Simulation summary

crystal	symmetry	system	theory	remark	volume per atom [A^3/atom]	lab value
CsScSeTe	R3m, rhombohedral	-	MS-B86bl	-	33.8	-
CaZrTaIr2	I-4m2, tetragonal	-	r²SCAN	-	21.4	-
Sc3Mg3CuGe2	P-62m, hexagonal	-	r²SCAN	-	18.9	-
Cd3Sn2S3Se2	R3m, rhombohedral	at 2 GPa	N12	-	21.9	-
Cs2Rb3AtO6	C2/m	-	r²SCAN	-	21.6	-
PtNi4	I4/m	-	MACE-MPA-0 (machine-learned potential)	-	12.0	-
LaMn2AlGaGe	P4mm, tetragonal	-	LDA	-	17.4	-
cobalt(II) metaphosphate (CoP2O6)	P-31m, trigonal	-	PET-OMat-S (machine-learned potential)	not the ground state	9.0	CoP2O6 (C2/c): volume = 11.84 Å³/atom (diffraction)
InSnF6	Fm-3m, cubic	-	r²SCAN	-	18.5	-
Ta2CSeS	Cm, monoclinic	-	r²SCAN+D3(BJ)	-	16.5	-
P4N3Cl11	R3, rhombohedral	-	r²SCAN+rVV10	-	25.5	-
NbAg4	I4/m, tetragonal	-1% biaxial strain in the (001) plane	PET-OMAD-S (machine-learned potential)	-	16.6	-
Au2RuO5	Imma, orthorhombic	-	r²SCAN	-	14.3	-
sodium trichlorostannate (NaSnCl3)	R3c, rhombohedral	-	vdW-DF	-	30.1	-
MgIr2Sn	P4/mmm, tetragonal	-	r²SCAN	-	15.8	-
TiNb4Mo5	P4/mmm, tetragonal	-	r²SCAN	-	16.5	-
NiO	Fm-3m	-	rigid-ion Morse (force field)	not the ground state	9.2	volume = 9.12 Å³/atom (diffraction)
indium(III) antimonide-I	-	-	HSE06	-	35.0	volume = 33.85 Å³/atom (diffraction)
LaZnAl11O19	P63mc, hexagonal	-	r²SCAN	-	9.3	-
Ce2O3	P-3m1	-	r²SCAN+U	-	15.9	Ce2O3 (P321): volume = 15.80 Å³/atom (diffraction)
AgInVF6	F-43m	-	LDA+U	-	16.0	-
ZnCo4Fe6GeO16	Cm	-	r²SCAN	-	10.5	-
CdB2GeO6	R-3, rhombohedral	-	r²SCAN	-	9.7	-
LuScAsTe	R3m	-	vdW-DF-C09	-	23.5	-